Rb3U3Ge2O13 (P-62c): calculated and measured properties

Volume
- calculated, r2SCAN+U: 16.9 Å³/atom
- measured: 16.68 Å³/atom (293 K, diffraction)